formula  space group  case  functional  result  experiment
monoclinic WTa6Si7  C2/m  -  MACE-MPA-0 (machine-learned potential)  lowest optical phonon at the zone centre (negative if imaginary) -69.30 cm⁻¹  -
trigonal B2NP  P3m1  +0.75% (0001) biaxial strain  DFT (PBEsol)  lowest optical phonon at the zone centre (negative if imaginary) 264.4 cm⁻¹; mean lattice thermal conductivity at 300 K 37.87 W/(m K); lattice thermal conductivity across the c axis at 300 K 34.22 W/(m K); lattice thermal conductivity along the c axis at 300 K 45.16 W/(m K); mean lattice thermal conductivity at 300 K with a single isotope of each element 39.07 W/(m K)  -
rock-salt NbC  Fm-3m  +2.4% uniaxial strain along [110], other dimensions held  DFT (PBEsol)  lowest optical phonon at the zone centre (negative if imaginary) 500.7 cm⁻¹; electron-phonon coupling constant λ 0.888; electrons' mean free path at 300 K 3.543 nm  unstrained NbC (rock salt, Fm-3m): electron–phonon coupling constant 0.6 (powder, by McMillan's formula, specific heat and Tc with McMillan formula)
BNO4  I-4  -  DFT (PBEsol)  lowest optical phonon at the zone centre (negative if imaginary) 304.9 cm⁻¹; mean lattice thermal conductivity at 300 K 73.91 W/(m K); lattice thermal conductivity across the c axis at 300 K 73.30 W/(m K); lattice thermal conductivity along the c axis at 300 K 75.14 W/(m K); mean lattice thermal conductivity at 300 K with a single isotope of each element 74.53 W/(m K)  -
cubic AlP3N4  P-43m  -  DFT (PBEsol)  lowest optical phonon at the zone centre (negative if imaginary) -625.7 cm⁻¹  -
orthorhombic HgLiPO4  Pnma  -  SevenNet-0 (machine-learned potential)  lowest optical phonon at the zone centre (negative if imaginary) -117.1 cm⁻¹  -
WMoIrAg  Pmm2  -  PET-OMat-S (machine-learned potential)  lowest optical phonon at the zone centre (negative if imaginary) 86.21 cm⁻¹  -
tetragonal AlGa2ScN4  P-4m2  -  DFT (PBEsol)  lowest optical phonon at the zone centre (negative if imaginary) 127.1 cm⁻¹; mean electronic relative permittivity 5.967; mean lattice thermal conductivity at 300 K 59.83 W/(m K); lattice thermal conductivity across the c axis at 300 K 74.63 W/(m K); lattice thermal conductivity along the c axis at 300 K 30.22 W/(m K); mean lattice thermal conductivity at 300 K with a single isotope of each element 62.69 W/(m K)  -
orthorhombic TiZrN  Pmn2_1  -  r2SCAN meta-GGA  lowest optical phonon at the zone centre (negative if imaginary) 61.88 cm⁻¹  -
monoclinic Sc2InBN4  Cm  -1.5% (010) biaxial strain  DFT (PBEsol)  lowest optical phonon at the zone centre (negative if imaginary) -469.3 cm⁻¹  -
hexagonal CuIr3  P-6m2  -  PET-OMAD-S (machine-learned potential)  lowest optical phonon at the zone centre (negative if imaginary) 84.58 cm⁻¹  -
hexagonal molybdenum monoboride (MoB)  P-6m2  -  DFT (PBEsol)  lowest optical phonon at the zone centre (negative if imaginary) 451.6 cm⁻¹  -